Rb4Dy3NpS8 (R-3m) was studied in HSE06 (remark: 4f levels left out), where its theoretical VBM–CBM gap equals 1.8 eV.

Within HSE06, SrSbS2F (P-1) is found to have a theoretical VBM–CBM gap of 2.1 eV.

CuHg2InSe4 (I-42m) (with the lattice vectors of CuHg2GaSe4) was studied in N12, where its theoretical VBM–CBM gap equals 0.0 eV.

Within HSE06, AgZn6AlTe2S6 (Pmn2_1) is found to have a theoretical VBM–CBM gap of 2.8 eV.

Within HSE06, CsNaLiAs (P2_1/m) is found to have a theoretical VBM–CBM gap of 1.1 eV.

OsBeSi (I4mm) was studied in HSE06, where its theoretical VBM–CBM gap equals 1.2 eV.

Within HSE06, Cs5CuO2Se (P4/mmm) is found to have a theoretical VBM–CBM gap of 2.1 eV.

Within HISS, the (110) surface of Sc4RuPd3 (P4/mmm) (6.8 Å film) is found to have a theoretical VBM–CBM gap of 0.0 eV.

MgPd5Ga2 (I4/mmm) was studied in HISS, where its theoretical VBM–CBM gap equals 0.0 eV.

As3PS6 (P2_1) was studied in HSE06+D3(BJ), where its theoretical VBM–CBM gap equals 2.9 eV.

Within LAK, Hf4Co2NiPd (Pmm2) (SL with (m, n) = (1, 1)) is found to have a theoretical VBM–CBM gap of 0.0 eV.

Within revM11, V4Co4SiGe3 (P-43m) (under 16 GPa) is found to have a theoretical VBM–CBM gap of 6.0 eV.

Within mBJ, wurtz-kesterite Li2ZnSnSe4 (at the r²SCAN equilibrium geometry) is found to have a theoretical VBM–CBM gap of 2.5 eV. Experiment gives it a band gap of 1.87 eV (monoclinic).

Within HSE06, monoclinic CsHSO4 is found to have a theoretical VBM–CBM gap of 7.5 eV.

Cd4Se3S (Pmn2_1) was studied in HSE06, where its theoretical VBM–CBM gap equals 1.7 eV.

Nb4ZnC2As (P-6m2) (+1.5% biaxial strain in the (0001) plane, other dimensions held) was studied in r²SCAN, where its theoretical VBM–CBM gap equals 0.0 eV.

Within HSE06, Bi2Ge3S6 (C2/m) is found to have a theoretical VBM–CBM gap of 0.8 eV.

Within HSEsol, 2H-TaS2 (P6_3/mmc) is found to have a theoretical VBM–CBM gap of 0.0 eV.

Within optB88-vdW, Hg2Mn2STe3 (Pmmm) is found to have a theoretical VBM–CBM gap of 0.0 eV.

Ag5Sn2 (P-1) was studied in r2SCAN+rVV10, where its theoretical VBM–CBM gap equals 0.0 eV.

Within r²SCAN, Ca7Cu3 (P6_3mc) is found to have a theoretical VBM–CBM gap of 0.0 eV.

Within PBEsol, HfNbV2N4 (P4/mmm) is found to have a theoretical VBM–CBM gap of 0.0 eV.

Within r2SCAN+rVV10, LaHf4Se8 (R-3m) is found to have a theoretical VBM–CBM gap of 0.0 eV.

Within HSE06, Bi(TeO3)F (Pca2_1) is found to have a theoretical VBM–CBM gap of 4.6 eV.

HfNbO4 (P21/c) was studied in GW (G₀W₀@HSE06), where its theoretical VBM–CBM gap equals 1.9 eV.

Nb (Fddd) (at 9 GPa) was studied in HISS, where its theoretical VBM–CBM gap equals 0.0 eV. Experimentally, Nb (Im-3m) at ambient pressure has a band gap of 0 eV (a metal, no gap).

Within r²SCAN, Bi3ReO8 (I2_13) is found to have a theoretical VBM–CBM gap of 3.1 eV.

Within vdW-DF2, Na2CdSbH (P4/mmm) is found to have a theoretical VBM–CBM gap of 0.0 eV.

α-BaZn2As2 (start: r²SCAN) was studied in GW (G₀W₀@r2SCAN), where its theoretical VBM–CBM gap equals 0.9 eV. In experiments on BaZn2As2 (tetragonal ThCr2Si2-type (beta), I4/mmm), the band gap is 0.23 eV (ceramic, four-probe dc conductivity).

Within HSE06, BaMn2Si2O7 (C2/c) is found to have a theoretical VBM–CBM gap of 4.1 eV.

TiIrCu4 (F-43m) was studied in HSE06, where its theoretical VBM–CBM gap equals 0.0 eV.

Within r2SCAN+rVV10, C20H26Cl4F2N8P4 (P-1) is found to have a theoretical VBM–CBM gap of 3.8 eV.